Computed values

- Sc-Ni-Al compound Sc5Ni6Al (space group Immm, no. 71): r²SCAN volume 14.9 Å³ per atom
- Ta-Nb compound Ta2Nb5 (space group R-3m, no. 166): r²SCAN field gradient Vzz (Ta) 2.59 ×10²¹ V/m², field gradient's asymmetry (Ta) 0.00, quadrupole coupling size (Ta) 199 MHz, highest NQR line (Ta) 42.6 MHz
- antiperovskite MgCo3C (space group Pm-3m): r²SCAN field gradient Vzz (Mg) 0.15 ×10²¹ V/m², field gradient's asymmetry (Mg) 0.00, quadrupole coupling size (Mg) 0.723 MHz, highest NQR line (Mg) 0.217 MHz, field gradient Vzz (Co) -4.14 ×10²¹ V/m², field gradient's asymmetry (Co) 0.77
- Ba-Rh-Ag compound Ba6Rh2Ag (space group P-31m, no. 162): r²SCAN plasma frequency 2.08 eV, rms Fermi velocity 3.43 ×10⁵ m/s, resistivity times mean free path 40.8 ×10⁻¹⁶ Ω m², lowest plasma frequency 1.93 eV, highest plasma frequency 2.35 eV, resistivity times mean free path along best axis 31.1 ×10⁻¹⁶ Ω m²
- WO(SO4)2 (space group P2_1/c, no. 14), (110) facet, 2 O (out of 3 O) termination above O, O (out of 3 O) and OS: r2SCAN+rVV10 outer atoms move out from slab middle (O) 0.03 Å
- AgAuSe2 (space group P21/c): r²SCAN formation energy -0.12 eV per atom
- Sc-Ti compound ScTi (space group P-3m1, no. 164), 2/2 SL: PBEsol+DMFT largest lasting moment of a d shell in the paramagnet 0.165 μB, largest instantaneous moment of a d shell 1.678 μB, mass enhancement of the quasiparticles 1.093
- francium arsenide Fr3As (space group P6_3/mmc, no. 194), (0001) facet, film thickness 22.7 Å: HSE06 (remark: doubtful) work function 1.75 eV
- calcium metaniobate (CaNb2O6) (space group Pbam, no. 55): r²SCAN shear modulus 60.3 GPa, Young's modulus 156 GPa, Poisson ratio 0.29, density 4.54 g/cm³, hydrostatic bulk modulus 115 GPa, universal anisotropy index 0.78; vs experimental value: CaNb2O6 (orthorhombic, Pbcn): density 4.78 g/cm³ (single crystal, X-ray density, X-ray diffraction)
- LiCdTeI (space group R3m): r2SCAN+rVV10 distance to the next valence band 0.00 eV
- rubidium copper mercury chloride Rb3Cu2HgCl9 (space group P-3m1, no. 164): r2SCAN+U+rVV10 largest spin moment within a sphere 0.38 μB
- Ga3(SeO4)2F5 (space group C2/c): HSE06 calculated band gap 5.40 eV
- hcp cobalt (space group P6_3/mmc, no. 194): r2SCAN-L volume 10.6 Å³ per atom; vs experimental value: volume 11.08 Å³/atom (diffraction)
- barium silver gold oxide Ba4AgAuO6 (space group Cmcm, no. 63), (110) facet, Ag termination above O and 2 Ba: r²SCAN surface energy 0.77 J/m²
- Sc2Se2S (space group C2/m, no. 12), Pm on the Sc site, 2d (0, 0.5, 0.5), growth limit minimizing the defect's ΔH_f: r2SCAN with HSE06 band edges formation energy with Fermi level in mid gap 0.33 eV
- Be2(BO3)I (space group R-3c): r2SCAN shifted to the HSE06 gap+SOC onset of direct absorption at 1 per μm 4.78 eV, calculated onset above band gap 0.16 eV, onset of direct absorption at 10 per μm 5.58 eV, direct absorption at 589 nm 0.00 per μm, efficiency of an ideal solar cell 0.5 μm thick by direct absorption 0.0 %
- rubidium copper thorium telluride Rb2Cu2ThTe4 (space group C2/m, no. 12): r2SCAN+rVV10 electron density of states mass 0.81 m_e, effective density of conduction states at 300 K 1.8e+19 per cm³, distance to the next conduction band 0.98 eV, hole mass 0.71 m_e, hole density of states mass 1.8 m_e, effective density of valence states at 300 K 6.2e+19 per cm³
- TiNb4In (space group Cmmm): r²SCAN quadrupole coupling size (In) 129 MHz, highest NQR line (In) 21.4 MHz
- Ga-Bi compound Ga3Bi (space group P4mm, no. 99): r²SCAN formation energy 0.15 eV per atom
- niobium nickel palladium antimonide Nb8Ni2PdSb4 (space group I-42m, no. 121): r²SCAN interband ε2 (3 eV) 18, interband ε2 (5 eV) 12
- amorphous Ge40As25S35: r2SCAN+rVV10 (remark: a learned potential made the glass; this method failed its lab check; its conductivities tend to be low) Allen-Feldman thermal conductivity (100 K) 0.206 W/(m K), Allen-Feldman thermal conductivity (150 K) 0.227 W/(m K), Allen-Feldman thermal conductivity (200 K) 0.236 W/(m K), Allen-Feldman thermal conductivity (250 K) 0.240 W/(m K), Allen-Feldman thermal conductivity (400 K) 0.246 W/(m K), Allen-Feldman thermal conductivity (500 K) 0.248 W/(m K)
- niobium platinum sulfide Nb2PtS5 (space group C2/m, no. 12): r²SCAN permittivity at 633 nm (ε1) 10, permittivity at 633 nm (ε2) 5.9
- NbNiTe5 (space group Cmcm), neutral Nb vacancy, Nb-rich: r2SCAN+rVV10 formation energy 4.31 eV
- yttrium magnesium palladium germanide Y3Mg3PdGe2 (space group P-62m, no. 189): r²SCAN mean Bader charge (Y) 1.58 e, mean Bader charge (Mg) 1.43 e, mean Bader charge (Pd) -3.82 e, mean Bader charge (Ge) -2.60 e
- Bi(TeO3)I (space group P2_1/c, no. 14): r2SCAN+rVV10 nearest neighbours (Te–O) 1.88 Å, nearest neighbours (Bi–O) 2.28 Å, nearest neighbours (Bi–I) 3.12 Å
- Ba-Pd-Zn compound Ba3Pd2Zn3 (space group Cmcm, no. 63): r²SCAN plasma frequency 2.49 eV, rms Fermi velocity 3.48 ×10⁵ m/s, resistivity times mean free path 30.1 ×10⁻¹⁶ Ω m², lowest plasma frequency 1.81 eV, highest plasma frequency 3.01 eV, resistivity times mean free path along best axis 21.8 ×10⁻¹⁶ Ω m²
- film of Ag2SO4(111) on rhombohedral CuAlO2(01-12): r2SCAN+rVV10 work of separation 1.07 J/m², shortest distance across 1.95 Å, interface dipole -0.81 eV
- ZnSn(Sb1−xPx)2 (x = 0.25) (space group I-42d, no. 122), random mixed crystal: r2SCAN+rVV10 mean nearest neighbour distances (Zn–Sb) 2.63 Å, mean nearest neighbour distances (Zn–P) 2.40 Å, mean nearest neighbour distances (Sn–Sb) 2.81 Å, mean nearest neighbour distances (Sn–P) 2.58 Å
- non-crystalline Hf-Y-La-Al-O (cation ratio Hf:Y:La:Al = 43:37:15:5): r2SCAN+rVV10 (remark: a learned potential made the glass) harmonic heat capacity (500 K) 0.386 J/(g K), harmonic heat capacity (600 K) 0.397 J/(g K)
- delafossite CuGaO2 (space group R-3m), F on O's site, in the growth that favours it most: r2SCAN with HSE06 band edges formation energy with Fermi level in mid gap 1.50 eV
- Te2SO7 (space group Pmn2_1, no. 31), H interstitial defect, growth conditions most conducive to defect formation: r2SCAN+rVV10 with HSE06 band edges formation energy with Fermi level at valence band top (charge +1) -1.86 eV, formation energy with Fermi level at valence band top (charge 0) 1.61 eV, formation energy with Fermi level at valence band top (charge -1) 4.84 eV
- Na3TbMo2O6 (space group C2/m): HSE06 (remark: 4f levels left out) calculated least direct gap 3.67 eV